Computed values

With DFT-HSE06, we obtain for Mo on Ga's site in wurtzite GaN (space group P63mc) (remark: further charges may be stable) a zero phonon line (electron capture at charge +2) of 1.89 eV, a relaxation energy (electron capture at charge +2) of 0.62 eV, a mean phonon energy (electron capture at charge +2) of 87 meV, a lower bound on the Huang Rhys factor (electron capture at charge +2) of 7.2, a classical barrier to nonradiative capture (electron capture at charge +2) of 0.64 eV and an emission peak if radiative (electron capture at charge +2) of 1.26 eV.

With DFT-HSE06, we obtain for C₄H₁₀ClNO₃ (space group P2₁) a theoretical least direct gap of 6.83 eV and a theoretical band gap with spin-orbit coupling of 6.81 eV.

Calculations on Sn(100)/Ta₂O₅(111), lattice match 3 with r²SCAN+rVV10 (remark: this method failed a lab check: work of separation) yield a work of separation of 0.596 J/m².

With PET-OMat-S (machine-learned potential), we obtain for Ti3Si (space group I4/mmm) a volume of 15.7 Å³/atom.

With DFT-r2SCAN, we obtain for Sr₃YB₃O₉ (space group R3̄) an elastic constant (C15) of 10.5 GPa.

With rVV10, we obtain for CO₂ (space group P4₂/mnm) (under 1 GPa pressure) a lowest optical phonon at the zone centre (negative if imaginary) of 116.2 cm⁻¹.

With DFT-r2SCAN, we obtain for Ir₄ScLa₂As₃ (space group P4̄m2) an absorption of a small sphere in water (400 to 700 nm) of 9.4 μm²/μm³ and an absorption of a small sphere in water (700 to 1350 nm) of 4.6 μm²/μm³.

With DFT-r2SCAN, we obtain for Li₃NaCl₂I₂ (space group C2) a lowest optical phonon at the zone centre (negative if imaginary) of 50.13 cm⁻¹, a mean electronic relative permittivity of 2.703 and a long-wavelength refractive index (mean over directions) of 1.644.

With DFT-r2SCAN, we obtain for Ti₂Cu₂La₂Ra₂O₁₁ (space group P4/mmm) a volume of 13.3 Å³/atom.

With r²SCAN+rVV10, we obtain for HgLiRbTe₂ (space group I4̄m2) a hole mass (in the ab plane) of 1.6 m_e and a hole mass (along c) of 0.24 m_e.

With DFT (LDA), we obtain for Ni₂MnS₆ (space group C2/m) a net magnetic moment of 0.31 μB/atom.

With r²SCAN+rVV10, we obtain for TiCa₃Sr₃S₈ (space group R3̄m) a volume of 25.3 Å³/atom.

With DFT-HSE06, we obtain for Al₄Au₃SrBaAs (space group Pmm2) a density of states within about 0.2 eV of the Fermi level of 0.392 states/eV per atom.

With r²SCAN+rVV10, we obtain for CoFeTaTi (110) (space group F4̄3m) (8.4 Å thick film) (remark: doubtful) a theoretical band gap of 0.00 eV.

With r²SCAN + SOC, we obtain for conduction-band electrons in CsCl-type AuCs a Seebeck coefficient at 600 K (doping 1e+18 per cm³) of -526 μV/K, a Seebeck coefficient at 600 K (doping 1e+19 per cm³) of -330 μV/K, a Seebeck coefficient at 600 K (doping 1e+20 per cm³) of -152 μV/K and a Seebeck coefficient at 600 K (doping 1e+21 per cm³) of -50 μV/K.

Calculations on V₂HfO₆ (space group C2/m) with DFT-HSE06 (remark: the magnetic order is undecided) yield a net magnetic moment of 0.22 μB/atom.

With DFT-HSE06, we obtain for NpCoSr₂O₆ (space group P2₁/c) a theoretical least direct gap of 3.36 eV.

With r²SCAN+rVV10, we obtain for AlZnBiSe₄ (space group P4/nnc) a shear modulus of 22 GPa and a Young's modulus of 56 GPa.

With DFT-PBEsol, we obtain for Ga₃CuSb₂Se₂ (space group P4̄m2) a lowest optical phonon at the zone centre (negative if imaginary) of 43.90 cm⁻¹.

With HSE06 + SOC, we obtain for the AlₓGa₁₋ₓN (x = 0.0625)–AlₓGa₁₋ₓN (x = 0.9375) heterointerface on a (0001) AlN substrate an electron barrier from the first layer into the second of 1.215 eV, a theoretical first layer's gap of 3.453 eV and a theoretical second layer's gap of 5.474 eV.

Calculations on conduction-band electrons in SnRhSbO₆ (space group P4₂nm) with HSE06 + SOC yield a highest power factor over relaxation time (with a coefficient of at least 100 microvolt per K, 300 K) of 2.4 ×10¹⁰ W/(m K² s) and a highest power factor over relaxation time (with a coefficient of at least 100 microvolt per K, 600 K) of 15 ×10¹⁰ W/(m K² s).

With DFT-r2SCAN, we obtain for AlInAg₂O₄ (space group P3̄m1) (temperature: 300 K) a frequency below which heat is carried (50%) of 91 cm-1 and a frequency below which heat is carried (90%) of 220 cm-1.

Calculations on TiC(100)/Mg₂SiO₄(100) with r²SCAN+rVV10 (remark: this method failed a lab check: work of separation) yield a work of separation of 1.15 J/m².

Calculations on CH5ClN6 (space group P21/c) with r²SCAN+rVV10 yield a volume of 10.2 Å³/atom. Experiment gives it a volume of 10.51 Å³/atom (153 K, diffraction).